DFT results

With PBEsol, we obtain for HfS4Sn (#82) a hole effective mass (harmonic mean over directions) of 0.988 mₑ, a G_H of 6.80 GPa, a Young's modulus E in the Hill approximation of 16.97 GPa, an elastic stiffness constant C11 of 17.34 GPa and an elastic stiffness constant C12 of 2.62 GPa.

Calculations on ordered Sc0.5Al0.5N (#156) (keeping the ScGaN2 lattice) with PBEsol yield a hole effective mass (harmonic mean over directions) of 2.929 mₑ.

Calculations on CuAu-ordered GaP0.5As0.5 with PBE+D3 yield a hole effective mass (harmonic mean over directions) of 0.150 mₑ.

With LDA, we obtain for Al2AsSb (P-4m2) (+0.75% biaxial strain in the (001) plane) a hole effective mass (harmonic mean over directions) of 0.174 mₑ.

Calculations on ordered In0.5Al0.5N (#160) (-1.5% isotropic strain within the (0001) plane) with PBE yield a hole effective mass (harmonic mean over directions) of 0.352 mₑ.

With SCAN, we obtain for InAlP2 (P3m1) (-3% biaxial strain in the (0001) plane) a hole effective mass (harmonic mean over directions) of 0.331 mₑ, an E_strained − E_unstrained of 23.70 meV atom⁻¹ and an avg. in-plane stress (+ = tension) of -5.666 GPa.

With PBE+D3(BJ), we obtain for ScBi2SbTe6 (R3m) (+2.4% biaxial strain in the (0001) plane) a hole effective mass (harmonic mean over directions) of 0.125 mₑ, an E_strained − E_unstrained of 7.554 meV atom⁻¹ and an avg. in-plane stress (+ = tension) of 1.545 GPa.

With PBE, we obtain for HgZnS2 (P63mc) a hole effective mass (harmonic mean over directions) of 0.182 mₑ.

With PBE, we obtain for As3PS12Zr2 (#6) ([001]–[010] shear strain: +1.5%) a hole effective mass (harmonic mean over directions) of 0.903 mₑ, an E_strained − E_unstrained of 0.108 meV atom⁻¹ and a shear stress of 0.083 GPa.

With PBE+D3, we obtain for B2PSb (#160) (under uniaxial strain of -3% in the [0001] direction) a hole effective mass (harmonic mean over directions) of 0.255 mₑ, an E_strained − E_unstrained of 13.34 meV atom⁻¹ and a stress along the uniaxial loading direction (positive for tension) of -9.721 GPa.

Calculations on AlAs2B (#115) (+1% isotropic strain within the (001) plane) with PBEsol yield a hole effective mass (harmonic mean over directions) of 0.216 mₑ, a G_H of 61.30 GPa, a Young's modulus E in the Hill approximation of 150.1 GPa, an elastic stiffness constant C11 of 176.1 GPa and an elastic stiffness constant C12 of 25.12 GPa.

Calculations on BaCu4O4Pb (#119) with LDA (remark: doubtful) yield a hole effective mass (harmonic mean over directions) of 2.063 mₑ.

Calculations on ordered In0.5Sc0.5N (#160) with LDA yield a hole effective mass (harmonic mean over directions) of 0.927 mₑ.

Calculations on gamma-Mg2O4Si (7.5 GPa) with PBEsol (remark: doubtful) yield a hole effective mass (harmonic mean over directions) of 2.867 mₑ.

With GFN1-xTB (tight binding), we obtain for BrCu (#186) (keeping the CuCl lattice) a hole effective mass (harmonic mean over directions) of 1.387 mₑ. Measurements on unstrained BrCu (F-43m) find a hole mass of 1.4 m_e (weighted average).

Calculations on B2 BrCs (2 GPa) with PBEsol yield a hole effective mass (harmonic mean over directions) of 0.875 mₑ, a G_H of 14.11 GPa, a Young's modulus E in the Hill approximation of 35.83 GPa, an elastic stiffness constant C11 of 42.13 GPa and an elastic stiffness constant C12 of 17.80 GPa. When BrCs (CsCl type, Pm-3m) at ambient pressure is measured, the C11 is 30.77 GPa (single crystal, 286 K, adiabatic). When BrCs (Pm-3m) at ambient pressure is measured, the shear modulus is 8.9 GPa (polycrystal, 293 K, Hill average computed from single-crystal elastic constants), the Young's modulus is 22 GPa and the C12 is 8.4 GPa (single crystal, 293 K, ultrasonic).

Calculations on antifluorite K2S with PBE (remark: doubtful) yield a hole effective mass (harmonic mean over directions) of 3.116 mₑ.

With revPBE+D3(BJ), we obtain for wurtzite SZn (#186) a hole effective mass (harmonic mean over directions) of 0.438 mₑ. As measured, it has a hole mass of 0.49 m_e (in the basal plane, top).

Calculations on MgPb2S2Se (#44) (+1.5% isotropic strain within the (100) plane) with GLLB-SC yield a hole effective mass (harmonic mean over directions) of 0.375 mₑ.

With PBE, we obtain for hexagonal La2O2S (P-3m1) (+4.5% biaxial strain in the (0001) plane) (remark: doubtful) a hole effective mass (harmonic mean over directions) of 2.017 mₑ.

Calculations on O4ScTa (#115) with PBEsol yield a hole effective mass (harmonic mean over directions) of 1.235 mₑ.

With PBEsol, we obtain for C (#227) a hole effective mass (harmonic mean over directions) of 0.341 mₑ. Experiment gives it a hole mass of 1.1 m_e (diamond, single crystal, effective mass from Hall data, natural p-type, Hall measurements).

Calculations on NiSbSc (#216) (keeping the ScPtSb lattice) with LDA (remark: doubtful: the gap is so narrow that the bands may be inverted) yield a hole effective mass (harmonic mean over directions) of 0.283 mₑ.

Calculations on PbHgSe2 (P3m1) with rev-vdW-DF2 yield a hole effective mass (harmonic mean over directions) of 0.566 mₑ.